## antifluorite Rb2S, (001) biaxial strain, ε = -0.8%
DFT (PBEsol) results
longitudinal wave velocity of the polycrystalline aggregate: 3.139 km/s
S-wave velocity of the polycrystalline material: 1.632 km/s
Debye temperature derived from elastic moduli: 163.4 K

## fcc Zr
DFT (PBEsol) results
longitudinal wave velocity of the polycrystalline aggregate: 4.541 km/s
S-wave velocity of the polycrystalline material: 2.214 km/s
Debye temperature derived from elastic moduli: 263.4 K
measured: Zr (P63/mmc): longitudinal speed of sound = 4.698 km/s (polycrystal, ultrasonic interferometry), transverse speed of sound = 2.25 km/s (polycrystal, 293 K), Debye temperature = 291 K (compiled low-temperature limit)

## A15 Mo3Ge (space group Pm-3n)
DFT (PBEsol) results
longitudinal wave velocity of the polycrystalline aggregate: 6.529 km/s
S-wave velocity of the polycrystalline material: 3.575 km/s
Debye temperature derived from elastic moduli: 483.4 K
measured: Debye temperature = 510 K (polycrystal, calorimetric, low-temperature specific heat)

## cubic NbN
DFT (PBEsol) results
longitudinal wave velocity of the polycrystalline aggregate: 7.830 km/s
S-wave velocity of the polycrystalline material: 4.022 km/s
Debye temperature derived from elastic moduli: 612.6 K
measured: Debye temperature = 363 K (calorimetric, heat capacity); NbN (hexagonal epsilon-NbN, P63/mmc): longitudinal speed of sound = 8.77 km/s (ceramic, 300 K, ultrasonic interferometry), transverse speed of sound = 4.91 km/s (ceramic, 300 K, ultrasonic interferometry)

## rock-salt CaO (space group Fm-3m), at a pressure of 16 GPa
PET-OMAD-S (machine-learned potential) results
longitudinal wave velocity of the polycrystalline aggregate: 8.768 km/s
S-wave velocity of the polycrystalline material: 4.885 km/s
Debye temperature derived from elastic moduli: 705.9 K
measured: CaO (Fm-3m) at ambient pressure: transverse speed of sound = 4.905 km/s (300 K, isotropic average from elastic moduli); CaO (rock salt, Fm-3m) at ambient pressure: longitudinal speed of sound = 8.12 km/s (polycrystal), Debye temperature = 674.4 K (single crystal, 298 K, from elastic constants, Hill average from single-crystal constants)

## half-Heusler PdLuSb (space group F-43m)
PET-OMAD-S (machine-learned potential) results
longitudinal wave velocity of the polycrystalline aggregate: 3.800 km/s
S-wave velocity of the polycrystalline material: 2.016 km/s
Debye temperature derived from elastic moduli: 238.2 K

## B2 CaCd (space group Pm-3m)
MACE-MPA-0 (machine-learned potential) results
longitudinal wave velocity of the polycrystalline aggregate: 3.392 km/s
S-wave velocity of the polycrystalline material: 2.003 km/s
Debye temperature derived from elastic moduli: 216.0 K

## B4AsN3 (space group P-43m)
DFT (PBEsol) results
longitudinal wave velocity of the polycrystalline aggregate: 11.62 km/s
S-wave velocity of the polycrystalline material: 7.393 km/s
Debye temperature derived from elastic moduli: 1226 K

## rock-salt PbSe (space group Fm-3m)
r2SCAN meta-GGA results
longitudinal wave velocity of the polycrystalline aggregate: 3.388 km/s
S-wave velocity of the polycrystalline material: 1.916 km/s
Debye temperature derived from elastic moduli: 205.8 K
measured: longitudinal speed of sound = 3200 m/s (300 K, ultrasonic pulse-echo), transverse speed of sound = 1760 m/s (NaCl type), Debye temperature = 138 K (cubic, single crystal)

## TiC (space group Fm-3m), using the ZrC cell parameters
PET-MAD-S 1.6 (machine-learned potential) results
longitudinal wave velocity of the polycrystalline aggregate: 7.710 km/s
S-wave velocity of the polycrystalline material: 4.833 km/s
Debye temperature derived from elastic moduli: 670.9 K

## La3YS4 (space group Pm-3m)
DFT (PBEsol) results
longitudinal wave velocity of the polycrystalline aggregate: 5.214 km/s
S-wave velocity of the polycrystalline material: 2.821 km/s
Debye temperature derived from elastic moduli: 327.2 K

## NaCl-type SnSe
DFT-LDA results
longitudinal wave velocity of the polycrystalline aggregate: 4.019 km/s
S-wave velocity of the polycrystalline material: 2.247 km/s
Debye temperature derived from elastic moduli: 252.2 K
measured: SnSe (Pnma): transverse speed of sound = 1250 m/s, or 1.25 km/s (ultrasonic pulse echo); SnSe (phase not stated): Debye temperature = 210 K (80 K); SnSe (α, Pnma): longitudinal speed of sound = 2717 m/s, or 2.717 km/s